Crystal & Space group & System & Functional & Result & measured \\
\hline
rock-salt SrSe & Fm-3m & - & GW (G₀W₀@PBE) & theoretical energy band gap 3.54 eV & band gap 3.81 eV (NaCl type, single crystal, 2 K, indirect, X conduction band to Γ valence band) \\
rhombohedral GaBP2 & R3m & ε_biax = +2% in the (0001) plane & PBE+D3(BJ) & εzz (z normal to the (0001) plane) -0.645 % & - \\
monoclinic CoFe2MnB4 & Pm & - & PBE & magnetic moment 0.54 μB per atom & - \\
orthorhombic Bi2PtCs2 & Cmcm & - & PBE & theoretical direct gap Eg^dir 0.46 eV & - \\
rhombohedral MgGeN2 & R-3m & - & PBE+D3(BJ) & frequency of the lowest Γ-point optical mode (negative values denote imaginary frequencies) 223.9 cm-1 & - \\
β-As2Te3 & R-3m & - & optB86b-vdW & magnetic moment 0.00 μB per atom & - \\
rock-salt RbH & Fm-3m & - & PBEsol & bulk modulus 12 GPa & bulk modulus 10 GPa (powder, high-pressure X-ray diffraction) \\
monoclinic Ga2BAs3O12 & C2 & gap: G0W0 & the Bethe-Salpeter equation (on r²SCAN's bands) & BSE binding energy of the lowest singlet exciton 0.812 eV; first bright exciton energy above S1 469 meV; splitting between the lowest singlet and the first non-dark singlet 0.000 meV; exciton singlet–triplet splitting 336.3 meV & - \\
Cu & - & - & PBEsol & near-Fermi-level density of states (DOS, window half-width ≈ 0.2 eV) 0.297 states/eV per atom; ⟨vF⟩ 10.96 10⁵ m/s; Voigt–Reuss–Hill shear modulus 58.58 GPa; Hill Young's modulus EH 157.1 GPa; elastic stiffness constant C11 204.4 GPa; elastic stiffness constant C12 144.6 GPa & shear modulus 45 GPa (fcc), Young's modulus 124 GPa (fcc), C11 168.3 GPa (fcc), C12 122 GPa (cubic, 298 K) \\
hexagonal AcRa2SbO6 & P6_3mc & - & HSE06 & V/N 19.1 A^3/atom & - \\
cubic ZnNi4Th & F-43m & - & r²SCAN & magnetic moment 0.00 μB per atom & - \\
rhombohedral CdCO3 & R-3c & with the lattice vectors of ZnCO3 & GLLB-SC & direction-averaged hole mass mh (harmonic mean) 1.480 m0 & - \\